Experiment gives CdS (P63mc) a band gap of 2.42 eV (hexagonal). Calculations on wurtzite CdS [P63mc] with HSE06 yield a computed energy gap of 2.0 eV. Calculations on tetragonal BaVCoP2 [I-4m2] (on the lattice of SrVCoP2) with r²SCAN yield a computed energy gap of 0.0 eV. Calculations on triclinic MnVF6 [P-1] with HSE06 yield a computed energy gap of 2.2 eV. With DD-RSH-CAM, we obtain for monoclinic Te4Sb3AsCl4 [Cm] (-2% biaxial strain in the (001) plane) a computed energy gap of 1.1 eV. With r²SCAN, we obtain for MgIn2N2 [R-3m] a computed energy gap of 0.6 eV. Calculations on orthorhombic TiRuTeO7 [P2_12_12] with r²SCAN+rVV10 yield a computed energy gap of 0.0 eV. With HSE06, we obtain for monoclinic KLi2RhF6 [C2/c] a computed energy gap of 4.5 eV. Calculations on K2Pa2UTe6 [C2/m] with HSE06 yield a computed energy gap of 0.0 eV. With HSE06, we obtain for orthorhombic KNO2 [Imm2] a computed energy gap of 4.6 eV. With HSE06, we obtain for Cs2Cu(SO4)2·6H2O [P21/c] a computed energy gap of 4.6 eV. Calculations on Cd2Hg2ZnSe5 [R3m] with HSE06 yield a computed energy gap of 0.6 eV. With HSE06, we obtain for trigonal SrAl2Ge2 [P-3m1] a computed energy gap of 0.0 eV. With r²SCAN, we obtain for orthorhombic Pd3SbTe [Pmc2_1] a computed energy gap of 0.0 eV. With r²SCAN, we obtain for rhombohedral Mg2InIrO6 [R3] a computed energy gap of 0.3 eV. Calculations on BaIn4Ge2Si [P4/mmm] (on the lattice of BaMg4Ge2Si) with HSE03 yield a computed energy gap of 0.0 eV. With r²SCAN, we obtain for monoclinic VAl4 [P2_1/m] (no spin) a computed energy gap of 0.0 eV. With HSE06, we obtain for Fe3Sb(PO4)4 [Pm] a computed energy gap of 0.2 eV. With r²SCAN, we obtain for rhombohedral CuAgGa2 [R3m] a computed energy gap of 0.0 eV. Experimentally, YPd2Si2 (I4/mmm) has a band gap of 0 eV (a metal, no gap). Calculations on tetragonal YPd2Si2 [I4/mmm] with LDA yield a computed energy gap of 0.0 eV. Calculations on CsOsF6 [R-3] (-1.5% uniaxial strain along [1-100]) with PBEsol yield a computed energy gap of 1.3 eV. Calculations on a disordered solid solution of ZnSnAsP [I-42d] with HSE06 yield a computed energy gap of 1.2 eV. Calculations on monoclinic Ni4Pd3Pt2 [C2/m] with HSE06 yield a computed energy gap of 0.0 eV. With r²SCAN, we obtain for rhombohedral SrLaPSe [R3m] a computed energy gap of 1.3 eV. Calculations on monoclinic CaO2 [C2/c] with HSE06 yield a computed energy gap of 5.0 eV.